When NaLa5Te8 [I-4] is calculated with HSE06, the volume is 32 Å³ per atom.
When RhPdPt2 [P4/mmm] is calculated with r2SCAN, the permittivity at 633 nm (ε1) is -23 and the permittivity at 633 nm (ε2) is 26.
We ran r2SCAN+U shifted to the HSE06 gap on Ca2CoSbO6 [P21/m] and found that its refractive index at 589 nm (at 34° from c) is 2.08, its refractive index at 589 nm (at 34° from a) is 2.08 and its refractive index at 589 nm (along b) is 2.43.
We ran r2SCAN+U on Cs2NaNiF6 [C2/m] and found that its mean Bader basin volume (Cs) is 32.1 Å³, its mean Bader basin volume (Na) is 8.0 Å³, its mean Bader basin volume (Ni) is 7.1 Å³ and its mean Bader basin volume (F) is 14.5 Å³.
We ran HSE06 on Re replacing Zr in ZrO glass (atomic ratio Zr:O = 33.3:66.7) (remark: this method missed its lab check; a learned potential made the glass) and found that its standard deviation over sites of the vertical level above valence band (charge +3 to +2) is 0.20 eV, its standard deviation over sites of the vertical level above valence band (charge +2 to +3) is 0.19 eV, its standard deviation over sites of the vertical level above valence band (charge +2 to +1) is 0.24 eV, its standard deviation over sites of the vertical level above valence band (charge +1 to +2) is 0.13 eV, its standard deviation over sites of the vertical level above valence band (charge +1 to 0) is 0.28 eV and its standard deviation over sites of the vertical level above valence band (charge 0 to +1) is 0.17 eV.
We ran r2SCAN+rVV10 on K2PmInCl6 [R3] and found that its distance to the next valence band is 1.79 eV.
When Au2RuO6 [P-4n2] is calculated with r2SCAN+U, the energy of formation is -0.4 eV per atom.
When Ca3VN3 [Cmcm] is calculated with PET-OMat-S (machine-learned potential), the energy of formation is -1.1 eV per atom.
When MgCN2 [I-4m2] is calculated with LDA, the energy of formation is -0.7 eV per atom. As measured, MgCN2 (R-3m) has a formation enthalpy of -60.3 kcal/mol (298 K).
We ran r2SCAN on K2B12H12 [Fm-3] and found that its mean Bader basin volume (K) is 21.4 Å³, its mean Bader basin volume (B) is 6.7 Å³ and its mean Bader basin volume (H) is 11.4 Å³.
We ran r2SCAN on CaAg2GeS4 [I222] and found that its static permittivity is 15.
We ran r2SCAN on Ni5AlSe8 [F-43m] and found that its field gradient Vzz (Al) is 0.00 ×10²¹ V/m².
When CuAlOSe [P4/nmm] is calculated with r2SCAN, the density of states within about 0.2 eV of the Fermi level is 0.197 states/eV per atom.
When ThIr3B2 [P6/mmm] is calculated with PBEsol, the volume is 14 Å³ per atom. Experiment gives it a volume of 13.84 Å³/atom (diffraction).
When ThH2Cl2 [R-3m] is calculated with r2SCAN+rVV10, the electron density of states mass is 5.4 m_e, the effective density of conduction states at 300 K is 3.2e+20 per cm³, the distance to the next conduction band is 0.00 eV, the hole mass is 1.2 m_e, the hole density of states mass is 3.7 m_e and the effective density of valence states at 300 K is 1.8e+20 per cm³.
When the (010) surface of NaAlSe2 [C2/c] (13.2 Å film) is calculated with HSEsol, the computed smallest direct gap is 3.659 eV.
When ZnO [P3m1] is calculated with r2SCAN (remark: signs depend on the cell's orientation), the electrons' part of the Pockels coefficient (r33) is 4.82 pm/V, the electrons' part of the Pockels coefficient (r13) is -2.08 pm/V, the electrons' part of the Pockels coefficient (r51) is -2.06 pm/V and the electrons' part of the Pockels coefficient (r22) is 0.00 pm/V.
We ran r2SCAN on Na4B2O5 [C2/c] (evaluated at temperature T = 300 K) and found that its median free path (heat carriers) is 8.9 nm, its median speed (heat carriers) is 3.0 km/s and its median lifetime (heat carriers) is 2.5 ps.
When CuHgTeBr [Pmma] is calculated with HSE06+D3, the energy of formation is -0.3 eV per atom.
We ran r2SCAN with spin-orbit coupling, self-consistent on Cr2Te3 [P-31c] and found that its self-consistent anisotropy constant K in r2SCAN is 1.01 MJ/m³ and its self-consistent anisotropy energy per magnetic atom in r2SCAN is 0.407 meV.
We ran r2SCAN on Nb6V2W [P-1] and found that its nearest neighbours (Nb–V) is 2.72 Å, its nearest neighbours (Nb–W) is 2.77 Å and its nearest neighbours (Nb–Nb) is 2.78 Å.
When a neutral vacancy on the O sublattice in anti-CdI2-type Ti2O (O-rich) is calculated with r2SCAN, the defect formation energy is 5.8 eV.
We ran HSE06 on interstitial O in amorphous SrTiO3 (mean over sites) (remark: this method failed its lab check; a learned potential made the glass) and found that its transition level above valence band (0/-2) is 2.01 eV and its transition level below conduction band (0/-2) is 2.79 eV.
When TaFeCo2 [P4/mmm] is calculated with r2SCAN, the volume is 12 Å³ per atom.
When GaAlO3 [R32] is calculated with r2SCAN (remark: signs depend on the cell's orientation), the Pockels coefficient (r41) is 0.07 pm/V.
When Na2Ni3O5 [P-1] is calculated with r2SCAN+U, the nearest neighbours (Ni–O) is 1.89 Å and the nearest neighbours (Na–O) is 2.21 Å.
We ran PET-OMAD-S (machine-learned potential) on CaLaAsTe [R3m] and found that its volume is 30 Å³ per atom.
We ran r2SCAN on Ba2Mg5Ag5 [Pmmm] and found that its net moment is 0.1 μB per atom.
When La2Ni4InSi3 [P-4m2] is calculated with r2SCAN, the reflectance (450 nm) is 41 %, the reflectance (550 nm) is 48 %, the reflectance (633 nm) is 50 % and the reflectance (650 nm) is 51 %.
When Cs2KRh(CN)6 (010) [P21/c] (outermost layer N, subsurface CN and C, from the bulk band edges) is calculated with r2SCAN, the surface electron affinity is 2.1 eV.
When the (10-1) surface of AgBiP2S6 [P-1] (ending in S over S, S, S and AgBi, from the bulk band edges) is calculated with r2SCAN+rVV10, the surface ionization energy is 5.9 eV.
When MgAg6Ga8 [R-3] is calculated with r2SCAN, the reflectance (450 nm) is 77 %, the reflectance (550 nm) is 76 %, the reflectance (633 nm) is 75 % and the reflectance (650 nm) is 75 %.